Computed values

* hexagonal AlCu2Ti (P63/mmc), +1.5% biaxial strain parallel to (0001): HSEsol calculated bandgap energy 0.0 eV
* orthorhombic arsenic monosulfide (Cmc21): HSE06+D3(BJ) calculated bandgap energy 0.0 eV [observed: AsS (P21/c): band gap = 2.4 eV (single crystal, photoconductivity threshold)]
* cubic CuIr2Te4 (Fd-3m): HSE06 calculated bandgap energy 0.0 eV
* NbCu3 (Pmmn): r2SCAN calculated bandgap energy 0.0 eV
* Sc6AuAl3 (P21/m): r2SCAN calculated bandgap energy 0.0 eV
* GaNbO4 (P2/c): HSE06 calculated bandgap energy 4.8 eV
* orthorhombic silver aluminium sulfide (Pna21), uniaxial strain ∥ [001]: -1.5%: optB88-vdW calculated bandgap energy 2.3 eV [observed: unstrained AgAlS2 (chalcopyrite, I-42d): band gap = 3.13 eV]
* RbCeSe4 (P4/nbm): HSE06 calculated bandgap energy 1.5 eV
* monoclinic Au3Ca2Ga (Cm): r2SCAN calculated bandgap energy 0.0 eV
* rhombohedral aluminum carbide, uniaxial strain ∥ [1-100]: -3%: DD-r2SCANH calculated bandgap energy 2.0 eV [observed: unstrained Al4C3 (R-3m): band gap = 2.3 eV (single crystal, optical absorption)]
* trigonal Hf2N2S (P-3m1): LDA calculated bandgap energy 0.7 eV
* hexagonal Ba3EuO9Ru2 (P63/mmc): HSE06 calculated bandgap energy 0.8 eV
* Dy3BiO3 (C2/m): HSE06 (remark: 4f levels left out) calculated bandgap energy 0.7 eV
* rhombohedral GdTe2Tl (R-3m): HSE06 calculated bandgap energy 1.0 eV
* cubic AgTiZn2 (Fm-3m): HSE06 calculated bandgap energy 0.0 eV
* Sc6Mg6ReAu11Sn12 (Pm): r2SCAN calculated bandgap energy 0.0 eV
* tetragonal FeGa5Rh4 (P4/mmm): r2SCAN calculated bandgap energy 0.0 eV
* Mn2Fe3Sn(PO4)6 (P1): HSE06 calculated bandgap energy 0.6 eV
* rhombohedral Br8K3LiRb4 (R-3m): r2SCAN+rVV10 calculated bandgap energy 4.8 eV
* orthorhombic Al6PdRu5 (Immm): r2SCAN calculated bandgap energy 0.0 eV
* SrCa8Ag6 (R-3): r2SCAN calculated bandgap energy 0.0 eV
* tetragonal HgNa2Se2 (I4/mmm): LDA calculated bandgap energy 1.0 eV
* monoclinic CaGeMg3N4 (Cm): HSE06 calculated bandgap energy 2.3 eV
* tetragonal Al4Ga3Sr (P4/mmm): HSE12 calculated bandgap energy 0.0 eV